Simulation summary

[LDA] BiO₂Sc₂ (space group I4/mmm, no. 139): volume per atom = 16.3 A^3/atom
[r2SCAN+U] F₆FrMgNi (space group Imma, no. 74): volume per atom = 14.8 A^3/atom
[HSE06] CN₂Ru₃ (space group Amm2, no. 38): volume per atom = 10.6 A^3/atom
[r2SCAN] distrontium diborate (space group P1̄, no. 2): volume per atom = 14.0 A^3/atom; vs measured: Sr2B2O5 (P21/c): volume 13.56 Å³/atom (diffraction)
[GFN1-xTB (tight binding)] ordered PbS₀.₂₅Se₀.₅Te₀.₂₅ (space group Cccm, no. 66): volume per atom = 26.4 A^3/atom
[r2SCAN] CaLa7Y4 (space group P-1): volume per atom = 37.2 A^3/atom
[r2SCAN] Al₈YZr₃ (space group P3m1, no. 156): volume per atom = 18.2 A^3/atom
[r2SCAN-L] L10 iron platinum: volume per atom = 14.0 A^3/atom; vs measured: volume 13.80 Å³/atom (diffraction)
[r2SCAN] ordered Hg₀.₅Cd₀.₅Se₀.₇₅Te₀.₂₅ (space group Pm, no. 6), (100)-plane biaxial strain: +0.75%: volume per atom = 31.0 A^3/atom
[r2SCAN] CMo₂Zn (space group R3m, no. 160): volume per atom = 13.1 A^3/atom
[r2SCAN] Cu₃FeNi₁₂ (space group P4/mmm, no. 123): volume per atom = 10.7 A^3/atom
[r2SCAN+rVV10] BiO₆PtTi (space group C2, no. 5): volume per atom = 11.6 A^3/atom
[r2SCAN] AlCa₂O₆Pd (space group P2₁/c, no. 14): volume per atom = 10.7 A^3/atom
[r2SCAN] Mg2AgAlSe4 (space group I-42m): volume per atom = 25.5 A^3/atom
[r2SCAN] C₄La₂Ni (space group Ibam, no. 72): volume per atom = 15.3 A^3/atom
[HSE06] AsCu₂PPt₂S₄ (space group Cm, no. 8): volume per atom = 17.0 A^3/atom
[r2SCAN] La2AuO2 (space group I4/mmm): volume per atom = 21.2 A^3/atom
[LDA] NiAs-type palladium monotelluride, (101̄0)-plane biaxial strain: -1.2%: volume per atom = 20.5 A^3/atom; vs measured: unstrained PdTe (P63/mmc): volume 21.17 Å³/atom (diffraction)
[r2SCAN+D4] PSF3 (space group Pmn21), at 0.5 GPa: volume per atom = 17.5 A^3/atom
[MACE-MPA-0 (machine-learned potential)] B2 TiCu (space group Pm-3m): volume per atom = 14.6 A^3/atom; vs measured: TiCu (P4/mmm): volume 14.08 Å³/atom (diffraction)
[HSEsol] titanium(IV) carbonate (space group P2₁/c, no. 14): volume per atom = 11.9 A^3/atom
[PET-MAD (a learned potential that was trained on r2SCAN), at its own relaxed structure and not DFT's] yttrium trichloride (space group C2/m, no. 12): volume per atom = 31.9 A^3/atom; vs measured: volume 31.05 Å³/atom (diffraction)
[PET-OMat-S (machine-learned potential)] V4Pd5Pt3 (space group C2), +4.5% biaxial strain in the (001) plane: volume per atom = 15.1 A^3/atom
[r2SCAN+rVV10] C₂₈H₂₈CoN₂O₁₂ (space group P1̄, no. 2): volume per atom = 8.5 A^3/atom
[r2SCAN+rVV10] Zr3Te2S4 (space group P3m1): volume per atom = 25.5 A^3/atom
[r2SCAN] Ba2NdNbO6 (space group C2/m): volume per atom = 15.9 A^3/atom; vs measured: volume 15.69 Å³/atom (diffraction)
[r2SCAN+rVV10] PS5Cl (space group P1): volume per atom = 26.2 A^3/atom
[HSE06] MoN₃Sc (space group Ama2, no. 40): volume per atom = 13.0 A^3/atom
[r2SCAN+U] Li₄MgMnO₆ (space group C2, no. 5): volume per atom = 8.4 A^3/atom
[r2SCAN+rVV10] BaIr (space group P6₃/mmc, no. 194): volume per atom = 35.5 A^3/atom
[PET-OMAD-S (machine-learned potential)] ordered In₀.₇₅Al₀.₂₅P₀.₇₅Sb₀.₂₅ (space group R3m, no. 160): volume per atom = 26.1 A^3/atom
[PBEsol] F₈HgSb₂ (space group C2/m, no. 12): volume per atom = 16.4 A^3/atom